Simulation summary

Co8Ge (I4/mmm) by r2SCAN + spin-orbit coupling -> magnetocrystalline anisotropy constant -0.32 MJ/m³, magnetic anisotropy ΔE -0.025 meV per magnetic atom, magnetization due to electron spin 1.63 T
HfPt5As (P4/mmm) by r2SCAN -> volume per atom 16.5 Å^3/atom
Au6In2Bi3Sb (Pm) by PBEsol -> density of states within about 0.4 eV of the Fermi energy 0.361 states/eV per atom, Au3InBi2–Au3InSb2 mixing energy (Cmcm endmembers as reference) -0.898 meV/atom
iron chromium sulfide (FeCr2S4) (C2/m), (40-1) surface, top layer half a layer of Fe, then S by r2SCAN -> local magnetic moment of the topmost Fe atoms 3.14 μB, local magnetic moment of the topmost Cr atoms 2.67 μB
Cs2SbCl4F2 (P-1) by HSE06 -> calculated direct band gap 1.15 eV, calculated band gap with SOC 1.11 eV
Ti3Pd2Zn3 (Immm) by r2SCAN -> 3d-projected electron count per Ti site in the occupied bands 3.1, occupied Ti 3d band centre relative to EF -1.68 eV, 4d-projected electron count per Pd site in the occupied bands 9.3, occupied Pd 4d band centre relative to EF -3.79 eV, 3d-projected electron count per Zn site in the occupied bands 9.9, occupied Zn 3d band centre relative to EF -7.39 eV
Ti4MoC4N (R-3m), neutral Ti on the Mo site, supercell size: 40 atoms, reference: pure elements by HSE06 (remark: doubtful: it includes the strain energy of another functional's geometry) -> formation energy -2.35 eV
BiNb6Te8 (P-3) by r2SCAN -> ΔEf -0.44 eV atom⁻¹
LiGaGeO4 (Imma) by HSE06 -> volume per atom 9.8 Å^3/atom; vs observed: LiGaGeO4 (R-3): volume = 12.41 Å³/atom (diffraction)
BaPdTeO6 (P312), temperature: 300 K by r2SCAN -> cubic anharmonic force as a percentage of the harmonic force at classical thermal displacements 14, percent of heat-carrying phonon scattering due to four-phonon processes 6, 100 × κC/(κP + κC) 2
Pnma YScO3(001) on P4mm BaTiO3(110) by r2SCAN+rVV10 with HSE06 band edges -> valence band offset ΔEv (positive if lower in BaTiO3) 0.400 eV, conduction band offset ΔEc (positive if lower in BaTiO3) 3.42 eV
Sr5Fe3F19 (Cc) by r2SCAN+U shifted to the HSE06 gap -> direct absorption onset at α = 1 μm⁻¹ 5.43 eV, calculated absorption edge offset above Eg 0.55 eV, direct absorption onset at α = 10 μm⁻¹ 6.46 eV, 589 nm absorption coefficient due to k-conserving transitions 0.00 per μm, theoretical maximum power conversion efficiency of a 0.5 μm thick solar cell from direct absorption 0.0 %